DFT results

TlCsSiSeS2 (space group C2/m, no. 12) | r2SCAN+rVV10 | Cs 5p PDOS per atom integrated over occupied states 6.0 | occupied Cs 5p band center relative to the valence band maximum -7.83 eV | Tl 6s PDOS per atom integrated over occupied states 1.9 | occupied Tl 6s band center relative to the valence band maximum -3.87 eV | Tl 6p PDOS per atom integrated over occupied states 1.0 | Si 3p PDOS per atom integrated over occupied states 2.2
Al7IrY2Ge4 (space group P-421m, no. 113) | r²SCAN | ρλ along the worst axis 113 ×10⁻¹⁶ Ω m²
TaCsTeO6 (space group P312, no. 149) | r²SCAN | static relative permittivity 9
V2Hg3O8 (space group Cmce, no. 64) | HSE | average volume per atom 16 Å³/atom
NbV5P6O24 (space group P1, no. 1) | HSE | calculated direct band gap 1.86 eV
Al2La2Ge2C (space group C2/m, no. 12) | r²SCAN | absorptive part of the interband relative permittivity at 3 eV 19 | absorptive part of the interband relative permittivity at 5 eV 10
VCeI6 (space group P-31m, no. 162) | r2SCAN+U+rVV10 | calculated energy band gap 0.4 eV
beta-SrCN2 (space group R-3m) | r²SCAN | average volume per atom 17 Å³/atom; vs experimental value: volume 17.12 Å³/atom (293 K, diffraction)